DFT results

Compound & Symmetry & System & measured & Method & Remark & Result \\
\hline
ordered BaIn$_{3.5}$Ga$_{0.5}$ & P$\bar{4}$m2 & - & - & r2SCAN & - & barium 5p occupation number per atom 6.0; occupied Ba 5p band centre relative to E$_F$ -14.31 eV; indium 5s occupation number per atom 1.1; occupied In 5s band centre relative to E$_F$ -5.80 eV; indium 5p occupation number per atom 2.3; occupied In 5p band centre relative to E$_F$ -2.92 eV \\
Ba$_3$VNbO$_8$ & R$\bar{3}$m & disordered solid solution & - & r2SCAN & - & alloy mixing energy E$_{mix}$ 3.5 meV/atom; Ω (regular solution model) 0.090 eV per shared site; crystal density 5.25 g/cm³; deviation from Vegard's law, (V − V$_{Vegard}$)/V$_{Vegard}$ -0.1 % \\
Mg$_2$RhGeSi & C2/m & - & - & r2SCAN & - & bulk modulus 96 GPa \\
CuAg$_5$Au$_2$ & Pbam & - & - & r2SCAN & - & Fermi-level density of states 0.27 per eV per atom \\
WPd$_2$Ag & P4/mmm & under biaxial strain of +0.75% in the (001) plane & - & HSE06 & - & lowest optical-branch frequency at the BZ center (negative for an imaginary mode) 90.09 cm⁻¹ \\
VPt$_2$S$_6$ & R$\bar{3}$ & magnetic ordering: ferromagnetic & - & HISS & doubtful: the run may have ended in a false, metastable or unconverged electronic or spin state & max. atomic spin moment m$_s$ 1.796 μB \\
ScRh$_2$PtB & P4/mmm & - & - & r2SCAN & - & elastic modulus c$_{11}$ 373 GPa; elastic modulus c$_{12}$ 136 GPa; elastic modulus c$_{13}$ 120 GPa; elastic modulus c$_{33}$ 426 GPa; elastic modulus c$_{44}$ 61.1 GPa; elastic modulus c$_{66}$ 92.0 GPa \\
HfSe$_{0.333}$S$_{2.667}$ & P2$_1$/m & disordered solid solution & - & HSE06 & - & gap from the valence-band maximum to the conduction-band edge at zone-boundary k = (0.5, 0, 0) 2.13 eV; gap from the valence-band maximum to the conduction-band edge at zone-boundary k = (0.5, 0, −0.5) 2.16 eV \\
Co3AuAl4 & P4/mmm & - & - & r2SCAN + SOC & - & magnetic anisotropy constant K -0.68 MJ/m³; magnetocrystalline anisotropy (MCA) -0.14 meV per magnetic atom; spin magnetization μ₀M 0.29 T \\
Pa3Ru2RhGa3 & P-62m & - & - & r2SCAN & - & L* 77; CIELAB a* 0.00; b* coordinate in CIELAB colour space -1; C* value in CIELAB color space 1 \\
B-Gd$_2$O$_3$ & - & - & Gd2O3 (Ia-3): Curie-Weiss temperature -17 K & r2SCAN & - & θ$_{CW}$ -28 K \\
LaPdZn3 & Cmcm & - & - & r2SCAN & - & interband contribution to ε$_2$ at 0.5 eV 83; interband contribution to ε$_2$ at 0.75 eV 73; interband contribution to ε$_2$ at 1 eV 59; interband contribution to ε$_2$ at 1.25 eV 38; interband contribution to ε$_2$ at 1.5 eV 27; interband contribution to ε$_2$ at 2 eV 19 \\
KIr$_4$GaAl$_2$Ge & P4/nmm & - & - & r2SCAN+rVV10 & - & magnetic moment 0.00 μB per atom \\
C2H5NO & R3c & - & - & r2SCAN+rVV10 & - & EFG V$_{zz}$ (O) -13.2 ×10²¹ V/m²; η of the EFG at O 0.57; O quadrupolar coupling magnitude 8.16 MHz; highest O NQR frequency 2.32 MHz; EFG V$_{zz}$ (N) -5.43 ×10²¹ V/m²; η of the EFG at N 0.40 \\
L12 FePd$_3$ & Pm$\bar{3}$m & - & - & r2SCAN+rVV10 & - & mean atomic volume 14.2 Å3/atom \\
1L molybdenum disulfide on a Td-WTe$_2$ electrode & - & - & - & r2SCAN+rVV10 & - & energy per unit area to separate the interface into unrelaxed slabs 0.273 J/m²; equilibrium interlayer distance d$_{eq}$ 3.42 Å; contact work function 4.55 eV; shift of the vacuum level caused by the 2D overlayer 0.149 eV \\
Cd$_3$BeS$_4$ & P$\bar{4}$3m & hydrogen at an interstitial site ($\mathrm{H_{i}}$), in the growth limit that most favours this defect & - & r2SCAN with HSE06 band edges & - & defect formation enthalpy with the Fermi energy at midgap 1.31 eV \\
Sn$_5$SbTe$_4$ & I4/m & - & - & r2SCAN+rVV10 & - & bulk modulus 48 GPa \\
Sr$_2$Mn$_2$SnO$_8$ & C2/m & - & - & r2SCAN+U & - & antiferromagnetic transition temperature 13 K; T$_{MFA}$ 40 K; θ$_{CW}$ 33 K; magnon bandwidth 16 meV; spin-wave velocity along the fastest direction 0.52 km s⁻¹; magnon velocity (minimum) 0.28 km s⁻¹ \\
La$_2$NiIrGe$_4$ & Amm2 & - & - & r2SCAN & - & real part of the relative permittivity at 633 nm -0.05; imaginary part of the dielectric function at 633 nm 15 \\
wurtz-kesterite Ag$_2$ZnSiS$_4$ & - & iron-for-zinc substitution ($\mathrm{Fe_{Zn}}$), in the growth limit that most favours this defect & - & r2SCAN with HSE06 band edges & - & defect formation enthalpy with the Fermi energy at midgap 0.02 eV \\
InSbTe3 & R3m & holes & - & HSE06 + SOC & - & Seebeck coefficient at 600 K and a carrier concentration of 1e+18 cm⁻³ -82 μV K⁻¹; Seebeck coefficient at 600 K and a carrier concentration of 1e+19 cm⁻³ 21 μV K⁻¹; Seebeck coefficient at 600 K and a carrier concentration of 1e+20 cm⁻³ 121 μV K⁻¹; Seebeck coefficient at 600 K and a carrier concentration of 1e+21 cm⁻³ 68 μV K⁻¹ \\
LaCuSnSe$_2$S & Cmcm & - & - & r2SCAN + SOC & - & E$_g$ (r2SCAN+SOC) 1.34 eV \\
NbFeGe & Pnma & - & - & r2SCAN & - & EFG V$_{zz}$ (Ge) 1.55 ×10²¹ V/m²; η of the EFG at Ge 0.40; Ge quadrupolar coupling magnitude 7.34 MHz; highest Ge NQR frequency 1.21 MHz \\
Tl2SrZrSe4 & P2/m & - & - & r2SCAN+rVV10 & - & formation energy relative to the convex hull 55 meV/atom; cohesive energy (E$_{coh}$) 4.26 eV per atom; crystal density 6.56 g/cm³; formation energy with SOC -1.293 eV per atom \\
Cs$_3$Sm$_2$BiTe$_6$ & C2/m & - & - & r2SCAN+rVV10 & - & nearest-neighbour Bi–Te distance 3.16 Å; nearest-neighbour Sm–Te distance 3.16 Å; nearest-neighbour Cs–Te distance 3.78 Å \\
glassy Al–Ta–Si–O (12.4 at.% Al, 10.8 at.% Ta, 10.4 at.% Si and 66.4 at.% O) & - & - & - & HSE06 & a learned potential made the glass & calculated energy gap including band tails 4.793 eV \\
Cu$_2$MgSiSe$_2$S$_2$ & Fmm2 & zinc-for-copper substitution ($\mathrm{Zn_{Cu}}$), in the growth limit that most favours this defect & - & r2SCAN with HSE06 band edges & further charges may be stable & formation energy E$_f$ of the defect with charge +1 for a Fermi level at the top of the valence band -0.26 eV; formation energy E$_f$ of the defect with charge -1 for a Fermi level at the top of the valence band 4.14 eV \\
SrAu2Si & Cmcm & - & - & r2SCAN & - & L* 71; CIELAB a* 5; b* coordinate in CIELAB colour space -1; C* value in CIELAB color space 5 \\
Sc$_2$CSb & P6$_3$/mmc & - & - & r2SCAN & - & magnetic moment 0.00 μB per atom \\
amorphous Si51B25Zr24 oxynitride with 24% N & - & - & - & r2SCAN+rVV10 & a learned potential made the glass & isochoric specific heat capacity from harmonic phonons at 100 K 0.214 J/(g K); isochoric specific heat capacity from harmonic phonons at 150 K 0.342 J/(g K); isochoric specific heat capacity from harmonic phonons at 200 K 0.451 J/(g K); isochoric specific heat capacity from harmonic phonons at 250 K 0.543 J/(g K); isochoric specific heat capacity from harmonic phonons at 300 K 0.619 J/(g K); isochoric specific heat capacity from harmonic phonons at 400 K 0.733 J/(g K) \\
La3In3AlGe2 & P-62m & - & - & r2SCAN & - & mean atomic volume 25.5 Å3/atom \\